DFT results

Crystal	Space group	Case	lab value	Theory	Result
A15 V3Si	Pm-3n	at 9 GPa	V3Si (Pm-3n) at ambient pressure: volume = 13.24 Å³/atom (diffraction)	DFT (PBEsol)	volume 12.1 Å^3/atom
ZrTe<sub>2</sub>	P-3m1	two-dimensional crystal, 4-layer	-	PBE+D3(BJ)	cleaving energy 0.61 J m-2
Al<sub>2</sub>BAs<sub>3</sub>	I-4m2	-	-	PET-MAD-S 1.6 (machine-learned potential)	volume 19.7 Å^3/atom
Cs<sub>2</sub>LaIO<sub>6</sub>	Fm-3m	-	-	HSE06 hybrid DFT	theoretical E<sub>gap</sub> 4.01 eV